{"formula": "B1 cadmium sulphide", "xc": "r²SCAN", "volume [Å³/atom]": 20.3, "experiment": "CdS (F-43m): volume 24.81 Å³/atom (diffraction)"}
{"formula": "RbNa2Au3BiSb", "sg": "R3m, no. 160", "xc": "PBEsol", "volume [Å³/atom]": 26.7}